DFT results

Cmcm ScGe(111) on P63mc CdS(10-10) by r2SCAN+rVV10 (remark: this method failed a lab check: work of separation) → work per unit area to separate the interface into two free surfaces 0.96 J m⁻²
monoclinic Ca3P2 in #12 by r2SCAN+rVV10 and r2SCAN → Frohlich coupling strength for holes 2.79, polaronic binding energy of a hole 94 meV, averaged LO-phonon energy ELO 30 meV
hexagonal Nb3Te4 in #176 by r2SCAN+rVV10 → real relative permittivity (n² − k²) at 633 nm 11, Im(ε) at 633 nm 19
monoclinic In2Al2PSb3 in #8 by PBEsol → calculated minimum vertical band gap 0.225 eV
CdCl2-type NiI2 by revTPSS (remark: it relaxed far from the starting structure) → calculated direct band gap 1.45 eV; vs experimental value: NiI2 (P-3m1): band gap 2.03 eV (film, 1 layer, 2 K, scanning tunnelling spectroscopy)
monoclinic Al3Ga3S6TeSe2 in #8 by WC (remark: doubtful: it includes the strain energy of another functional's geometry) → ΔE_mix vs. Cm AlGaS2Se and Cm AlGaS2Te 1.861 meV per atom
orthorhombic La5AuIn2 in #55 by r2SCAN → optical absorption per unit volume of a small spherical particle in water between 400 and 700 nm 22 μm²/μm³, optical absorption per unit volume of a small spherical particle in water between 700 and 1350 nm 4.8 μm²/μm³
LaPdBi in F-43m by rVV10 → unit-cell parameter a 7.015 Å; vs experimental value: a = 6.82 Å
tetragonal CaPd2In2 in #129 by r2SCAN → plasma frequency 5.19 eV, rms Fermi velocity ⟨v_F²⟩^(1/2) 7.13 ×10⁵ m/s, product of resistivity and mean free path 13.6 ×10⁻¹⁶ Ω m², ωp,min 4.00 eV, highest plasma frequency ωp in any direction 5.69 eV, best-axis ρλ 11.2 ×10⁻¹⁶ Ω m²
Zn2GaCr3Se8 in R-3m by r2SCAN → per-axis rms displacement of Zn atoms from equilibrium at 298 K 0.098 Å, per-axis rms displacement of Ga atoms from equilibrium at 298 K 0.103 Å, per-axis rms displacement of Cr atoms from equilibrium at 298 K 0.080 Å, per-axis rms displacement of Se atoms from equilibrium at 298 K 0.083 Å
monoclinic Mo2SSe2Te in #6, -2% biaxial strain in the (001) plane by HISS → calculated energy band gap 1.51 eV
orthorhombic Zr2AlSi2 in #71 by r2SCAN → optical absorption per unit volume of a small spherical particle in water between 400 and 700 nm 12 μm²/μm³, optical absorption per unit volume of a small spherical particle in water between 700 and 1350 nm 5.4 μm²/μm³